Simulation summary

B8 BaO, -1.2% uniaxial strain along [1-100]; DFT (PBEsol); cell volume per atom: 19.8 Å^3/atom
SiNF in Pmn21, electrons; HSE06 with spin–orbit coupling; thermopower S with 1e+18 carriers/cm³ at 900 K: -685 μV/K; thermopower S with 1e+19 carriers/cm³ at 900 K: -487 μV/K; thermopower S with 1e+20 carriers/cm³ at 900 K: -289 μV/K; thermopower S with 1e+21 carriers/cm³ at 900 K: -92 μV/K
SrLu2O4 in Cmcm, O migration by the vacancy mechanism, charge: -2, path: the easiest; HSE06 on a learned potential's paths; diffusion energy barrier: 1.30 eV
Zn$_{4}$MnSe$_{5}$ (zinc manganese selenide) in Cm; r2SCAN and PBEsol+U (remark: signs depend on the cell's orientation); piezoelectric stress constant (e$_{11}$): 0.03 C m⁻²; piezoelectric stress constant (e$_{12}$): 0.00 C m⁻²; piezoelectric stress constant (e$_{13}$): -0.02 C m⁻²; piezoelectric stress constant (e$_{15}$): 0.01 C m⁻²; piezoelectric stress constant (e$_{24}$): -0.03 C m⁻²; piezoelectric stress constant (e$_{26}$): -0.01 C m⁻²
Cd$_{3}$Mg$_{3}$SSe$_{5}$ in P3m1; vdW-DF-cx; cell volume per atom: 27.5 Å^3/atom
Mg$_{2}$GaSbN$_{4}$ in Pmn2$_{1}$; DFT (r2SCAN); electron mass parallel to the a-axis: 0.18 mₑ; electron effective mass along [001]: 0.21 mₑ; electron effective mass along the b axis: 0.23 mₑ
ScTi3Ni4 in R-3m; DFT (r2SCAN); Drude plasma frequency: 2.85 eV; rms band velocity at the Fermi level: 2.56 ×10⁵ m/s; λ × ρ$_{0}$: 16.8 ×10⁻¹⁶ Ω m²; lowest plasma frequency ω$_{p}$: 2.26 eV; max. plasma freq.: 3.11 eV; product of resistivity and electron mean free path along the most favourable axis: 14.8 ×10⁻¹⁶ Ω m²
TiNiZn2 in F-43m; DFT (r2SCAN); ε′(633 nm): 2.8; imaginary part of the dielectric function at 633 nm: 17
ordered Cd$_{0.6}$Hg$_{0.4}$S$_{0.8}$Te$_{0.2}$(010) in Imm2, 8.5 Å film; HISS; calculated VBM–CBM gap: 1.55 eV
La-Au compound LaAu$_{3}$ in P6$_{3}$/mmc; DFT (r2SCAN) (remark: metallic, and in good metals electrons carry most of the heat); Pugh's ratio B/G: 3.55; longitudinal sound velocity: 2.95 km s⁻¹; speed of sound (transverse waves): 1.34 km s⁻¹; Debye-averaged speed of sound: 1.51 km s⁻¹; Debye temperature: 158 K; glass limit of κ$_{lat}$: 0.39 W/(m·K)
Li-Ga compound Li$_{4}$Ga in R$\bar{3}$m; DFT (r2SCAN); lightness (L*): 88; a*: -4; b* value: 32; CIELAB chroma C*: 32
BaMoO$_{3}$ (barium molybdenum oxide) in R$\bar{3}$m, u: 4.1, double counting: following, bands: pbesol, kelvin: 600; PBEsol+DMFT at 600 K with U = 4.1 eV, paramagnetic; charge gap of the paramagnetic DMFT solution: 0.0 eV; DMFT mass enhancement: 1.62; Sommerfeld coefficient γ per formula unit from DMFT: 10.4 mJ/(mol K²); largest persistent on-site moment along one axis in the paramagnetic DMFT solution: 0.63 Bohr magnetons; largest instantaneous local magnetic moment along one axis from DMFT: 1.74 Bohr magnetons
InGaSb$_{2}$(001) [zincblende (100)]/BaSnO$_{3}$(100); r2SCAN+rVV10; separation work: 1.22 J m-2; d$_{min}$ (film–substrate): 1.91 Å; interfacial dipole: 0.739 eV
cubic C(111)/cubic GaN(111)A, fit 2; r2SCAN+rVV10; d$_{min}$ (film–substrate): 1.62 Å
Pd2In2Al in P-3m1; DFT (r2SCAN); unsigned quadrupole coupling constant (QCC) of Al: 15.2 MHz; highest ν$_{NQR}$(Al): 4.56 MHz
alpha-NaFeO2-type KBiSe$_{2}$, on the r2SCAN+rVV10 structure; HLE17; calculated minimum vertical gap between the valence and conduction bands: 2.00 eV; vs experimental value: KBiSe2 (alloy, Fm-3m): band gap = 0.84 eV (diffuse reflectance)
Ta$_{2}$BP in P6$_{3}$/mmc; DFT (r2SCAN); electronic density of states near the Fermi level (within about 0.2 eV): 0.204 states/eV per atom
Sc$_{2}$Ru$_{5}$GaSi$_{2}$ (scandium ruthenium gallium silicide) in P4/mbm; DFT (r2SCAN); ε′(633 nm): 11; imaginary part of the dielectric function at 633 nm: 15
Sc$_{2}$Se$_{3}$(001)/Si(111) interface, fit 3; r2SCAN+rVV10 with HSE06 band edges; valence band offset ΔE$_{v}$ (positive if lower in Si): -0.250 eV; conduction band offset ΔE$_{c}$ (positive if lower in Si): -0.117 eV
ordered InAs$_{0.25}$Sb$_{0.75}$ in P3m1; DFT (r2SCAN); lowest zone-center optical phonon frequency (negative if imaginary): 29.42 cm-1
NiV2O6 in P-1, (010) surface; r2SCAN+U; E$_{surf}$: 0.52 J m-2
Pd-Au-Zn compound PdAu$_{2}$Zn in I4/mmm; DFT (r2SCAN); lightness (L*): 83; a*: 0.00; b* value: 10; CIELAB chroma C*: 10
BeO(10$\bar{1}$0)/MnTiO$_{3}$(0001); r2SCAN+rVV10; separation work: 1.39 J m-2; d$_{min}$ (film–substrate): 1.85 Å; interfacial dipole: 1.76 eV
Na$_{3}$Ca$_{2}$OsO$_{6}$ (sodium calcium osmium oxide) in C2/m; DFT (r2SCAN); net magnetic moment μ: 0.00 μB/atom